formula, symmetry, functional, remark, result, measured
tetragonal TiV4Si3, "I4/mcm, tetragonal", r²SCAN, "With all its spins parallel, the crystal lies 6.3 meV per spin above this order in r2SCAN, which is far less than in the model. So its spins don't follow the model, and none of these values can be relied on", TN 324 K; MFA critical temperature Tc 481 K; Curie-Weiss temperature θCW -462 K; spin wave (SW) bandwidth WSW 322 meV; highest magnon speed 95 km/s; velocity of the slowest spin waves 73 km/s, -
Zn2FeAl3O8, R-3m, r2SCAN+U, -, TN 22 K; MFA critical temperature Tc 39 K; Curie-Weiss temperature θCW -69 K; spin wave (SW) bandwidth WSW 5.6 meV; highest magnon speed 4.0 km/s; velocity of the slowest spin waves 0.79 km/s, -
trigonal MgCrF6, "P312, trigonal", r2SCAN+U, -, TN 2.6 K; MFA critical temperature Tc 3.5 K; Curie-Weiss temperature θCW 0.29 K; spin wave (SW) bandwidth WSW 1.1 meV; highest magnon speed 0.28 km/s, -
orthorhombic V6AuAl5, "Immm, orthorhombic", r²SCAN, "The state that began with all its spins parallel has lost its moments, and lies 150 meV per spin above this order in r2SCAN, which is far less than parallel spins do in the model. So its spins don't follow the model, and none of these values can be relied on", TN 1830 K; MFA critical temperature Tc 2440 K; Curie-Weiss temperature θCW -1860 K; spin wave (SW) bandwidth WSW 774 meV; highest magnon speed 200 km/s, -
Li8TaO6, P-1, r²SCAN, -, TN 24 K; MFA critical temperature Tc 36 K; Curie-Weiss temperature θCW -26 K; spin wave (SW) bandwidth WSW 21 meV; highest magnon speed 12 km/s; velocity of the slowest spin waves 3.9 km/s, -
orthorhombic Ba2La3Cr3Ti2O15, "Cmmm, orthorhombic", r²SCAN, -, TN 207 K; MFA critical temperature Tc 409 K; Curie-Weiss temperature θCW -454 K; spin wave (SW) bandwidth WSW 86 meV; highest magnon speed 28 km/s; velocity of the slowest spin waves 5.8 km/s, -
NiAs-type MnTe, -, r²SCAN, -, TN 388 K; MFA critical temperature Tc 533 K; Curie-Weiss temperature θCW -604 K; spin wave (SW) bandwidth WSW 60 meV; highest magnon speed 28 km/s; velocity of the slowest spin waves 18 km/s, "Néel temperature = 310 K (α, NiAs type, approximate), Curie-Weiss temperature = -690 K (hexagonal, polycrystal, magnetic susceptibility)"
orthorhombic LiCrCl4, "Imma, orthorhombic", r2SCAN+U, -, TN 14 K; MFA critical temperature Tc 49 K; Curie-Weiss temperature θCW 43 K; spin wave (SW) bandwidth WSW 18 meV; highest magnon speed 0.91 km/s; velocity of the slowest spin waves 0.26 km/s, -
tetragonal Sc2CoGaC, "P4/mmm, tetragonal", r²SCAN, -, TN 340 K; MFA critical temperature Tc 547 K; spin wave (SW) bandwidth WSW 336 meV, -
orthorhombic Hf3FeC, "Cmcm, orthorhombic", r²SCAN, -, TN 504 K; MFA critical temperature Tc 607 K; Curie-Weiss temperature θCW -71 K; spin wave (SW) bandwidth WSW 215 meV; highest magnon speed 68 km/s; velocity of the slowest spin waves 52 km/s, -
rhombohedral Bi2MnGeS6, "R3, rhombohedral", r²SCAN, -, TN 62 K; MFA critical temperature Tc 122 K; Curie-Weiss temperature θCW -257 K; spin wave (SW) bandwidth WSW 22 meV; highest magnon speed 16 km/s; velocity of the slowest spin waves 5.3 km/s, -
Ti4TaPd3, Pmmm, r²SCAN, -, TN 134 K; MFA critical temperature Tc 339 K; Curie-Weiss temperature θCW 285 K; spin wave (SW) bandwidth WSW 414 meV; highest magnon speed 17 km/s, -
orthorhombic BiMoO4, "Pnc2, orthorhombic", r2SCAN+U, -, TN 21 K; MFA critical temperature Tc 30 K; Curie-Weiss temperature θCW 5.6 K, -
Fe2P2O7·2H2O, P21/c, r2SCAN+U, -, TN 11 K; MFA critical temperature Tc 24 K; Curie-Weiss temperature θCW 12 K; spin wave (SW) bandwidth WSW 5.6 meV; highest magnon speed 0.64 km/s; velocity of the slowest spin waves 0.28 km/s, -
inverse trirutile Cr2WO6, "P4_2/mnm, tetragonal", r2SCAN+U, -, TN 46 K; MFA critical temperature Tc 65 K; Curie-Weiss temperature θCW -27 K; spin wave (SW) bandwidth WSW 17 meV; highest magnon speed 4.0 km/s; velocity of the slowest spin waves 2.7 km/s, "Néel temperature = 44.9 K (from the specific heat, on a polycrystal), Curie-Weiss temperature = -191 K (from the magnetic susceptibility, on a powder)"
orthorhombic NiVTe2, "Pmna, orthorhombic", r²SCAN, "With all its spins parallel, the crystal lies 48 meV per spin above this order in r2SCAN+rVV10, which is far less than in the model. So its spins don't follow the model, and none of these values can be relied on", TN 421 K; MFA critical temperature Tc 716 K; spin wave (SW) bandwidth WSW 332 meV; highest magnon speed 110 km/s; velocity of the slowest spin waves 27 km/s, -